Computed values

Al1 Mo7 (Fm-3m) | PET-OMat-S (machine-learned potential) | elastic stiffness coefficient c11 157.1 GPa | elastic stiffness coefficient c12 221.3 GPa | elastic stiffness coefficient c44 49.16 GPa
monoclinic HfO2 (P21/c), In on Hf's site next to Y on Hf's site | DFT (r2SCAN) | E_rel (lowest found at r = 4.54 Å, q = -2, zero at the nearest pair) -0.04 eV
CaCoRuSi2 (P4/nmm) | DFT (r2SCAN) | V/N 16 Å3/atom
As2 Nb5 P4 Ta1 (Imm2) | PET-OMAD-S (machine-learned potential) | softest optical mode frequency at q = 0 (negative if unstable) 56.23 cm-1
Ni6 V1 (R-3m) | DFT (r2SCAN) | net magnetic moment μ 0.0 Bohr magnetons per atom
M-niobium pentoxide | r2SCAN shifted to the HSE06 gap | refractive index at 589 nm (E ⊥ c) 2.22 | index of refraction along c at a wavelength of 589 nm 2.25 [experimental value: Nb2O5 (B, C2/c): refractive index 2.64 (at 632.8 nm)]
C7 Nb1 Sc12 (R-3) | DFT (r2SCAN) | K_0 106 GPa
As4 Co6 Mg1 (P-6m2) | DFT (r2SCAN) | V/N 13 Å3/atom
Ba6 O1 Si2 (P21/c) | evGW0 | computed bandgap energy 0.3 eV
Cd1 In1 P1 Se1 (R3m), p-type carriers | HSE06 with spin–orbit coupling | S at carrier concentration 1e+18 cm⁻³ and T = 600 K 594 μV K⁻¹ | S at carrier concentration 1e+19 cm⁻³ and T = 600 K 398 μV K⁻¹ | S at carrier concentration 1e+20 cm⁻³ and T = 600 K 220 μV K⁻¹ | S at carrier concentration 1e+21 cm⁻³ and T = 600 K 92 μV K⁻¹
Ca1 Sb4 V3 (Fmmm), dilute-limit Cu incorporation | DFT (r2SCAN) (remark: it replaces V; with a chemical potential of -0.47 eV for the replaced atom) | dissolution energy from the elemental solute 0.24 eV
Ga16 Pd3 Y4 (P4/mmm) | DFT (r2SCAN) | modulus of rigidity 46.3 GPa | elastic modulus (E) 119 GPa | Poisson's ratio (μ) 0.28 | theoretical density 7.09 g cm⁻³ | bulk modulus B 90.7 GPa | universal anisotropy index A^U 0.15
Se2 Te1 (P1) | r2SCAN+rVV10 | second-order elastic constant C44 23.7 GPa | second-order elastic constant C55 7.8 GPa | second-order elastic constant C66 25.6 GPa | second-order elastic constant C14 -9.3 GPa | second-order elastic constant C15 0.5 GPa | second-order elastic constant C16 -0.5 GPa
CuAl2Se3S (P1) | hybrid DFT (HSE06) | computed bandgap energy 0.4 eV
Pt2AuTe6 (P-31m) | PET-OMat-S (machine-learned potential) | V/N 26 Å3/atom
Sr2Sb2O2Se3 (C2/m) | hybrid DFT (HSE06) | computed bandgap energy 1.2 eV [experimental value: Sr2Sb2O2Se3 (P21/c): optical gap 1.72 eV (at an unstated temperature, by diffuse reflectance, on a powder)]
Hf3 In1 (Pm-3m) | DFT (r2SCAN) | V/N 21 Å3/atom
tetragonal ZnGeAs2(110)/cubic CuBr(110) heterostructure | r2SCAN+rVV10 with dielectric-dependent hybrid r2SCAN band edges (remark: not checked against measurements) | valence band offset of ZnGeAs2 with respect to CuBr 0.86 eV | conduction band offset of ZnGeAs2 with respect to CuBr -0.84 eV
SrLaAuSi3 (Fmmm) | DFT (r2SCAN) | N(E_F) 0.43 per eV per atom
beta-Ni2As2O7 (C2/m) | r2SCAN+U | elastic bulk modulus 131 GPa
amorphous O-In-Ga-Zn (14.3 at.% In, 14.3 at.% Ga and 14.3 at.% Zn, balance O), substitutional tin impurity at the zinc site (SnZn), ⟨…⟩ over sites | DFT (r2SCAN) (remark: the same calculation in HSE06 failed its lab check; a learned potential made the glass) | (2+/0) thermodynamic transition level above the valence band edge 1.80 eV
Dy1 P1 S1 Se3 (P-1), F at the Se position (FSe), Wyckoff site 2i, x = 0.07, y = 0.04, z = 0.73 | r2SCAN+rVV10 with HSE06 band edges (remark: 4f levels left out) | (+/0) thermodynamic transition level above the valence band edge 0.81 eV | (+/0) thermodynamic transition level below the conduction band edge 1.32 eV | (0/-) thermodynamic transition level above the valence band edge 1.18 eV | (0/-) thermodynamic transition level below the conduction band edge 0.95 eV
Co2 Pd1 V2 (P4/mbm) | DFT (r2SCAN) | n(V 3d) per atom summed over filled states 3.9 | DOS-weighted average of E − E_F over occupied V 3d states -2.43 eV | n(Co 3d) per atom summed over filled states 7.8 | DOS-weighted average of E − E_F over occupied Co 3d states -2.48 eV | n(Pd 4d) per atom summed over filled states 9.2 | DOS-weighted average of E − E_F over occupied Pd 4d states -3.76 eV
Ir1 Ru5 Ti6 (Immm) | DFT (r2SCAN) | V/N 14 Å3/atom
Cr1 Ga2 S4 (P-1) | r2SCAN+rVV10 | maximum sphere-projected spin moment 3.27 μB
alpha-quartz silica, missing Si atom (VSi) | hybrid DFT (HSE06) (remark: v_Si(-3) may not be converged; v_Si(-4) may not be converged) | (3-/4-) thermodynamic transition level above the valence band edge 5.43 eV | (3-/4-) thermodynamic transition level below the conduction band edge 2.35 eV
Ba7As3 (P63mc) | DFT (r2SCAN) | computed bandgap energy 0.0 eV
Fe6 Ge5 (C2/m) | DFT (r2SCAN) | centroid of the Fe-projected phonon DOS 194 cm-1 | centroid of the Ge-projected phonon DOS 167 cm-1
Cu1 Pd1 Sn2 (P-3m1) | DFT (r2SCAN) | orbital-resolved DOS at E_F for Pd 4d (eV⁻¹ per Pd atom) 0.17 | orbital-resolved DOS at E_F for Cu 3d (eV⁻¹ per Cu atom) 0.088 | orbital-resolved DOS at E_F for Sn 5s (eV⁻¹ per Sn atom) 0.061 | orbital-resolved DOS at E_F for Sn 5p (eV⁻¹ per Sn atom) 0.38
Ba4 Co1 O12 Os2 (R-3m) | r2SCAN+U | resistivity–mean free path product along the worst axis 140 ×10⁻¹⁶ Ω m² | spin polarisation of the current -100 %
Sc3Ag4Ge4 (Immm) | DFT (r2SCAN) | optical reflectivity R at 450 nm 53 % | optical reflectivity R at 550 nm 52 % | optical reflectivity R at 633 nm 53 % | optical reflectivity R at 650 nm 52 %
Ag1 Al1 Mg2 Te4 (I-42m), 300 K | r2SCAN+rVV10 | lattice contribution to the thermal conductivity 2.8 W/(m K) | phonon thermal conductivity of the isotopically pure crystal 2.8 W/(m K) | phonon thermal conductivity for a grain size of 100 nm 1.5 W/(m K) | lattice thermal diffusivity 2.3 mm²/s | C_V 1.23 MJ/(m³ K) | heat-capacity-weighted anharmonic phonon linewidth as a percentage of frequency 1.5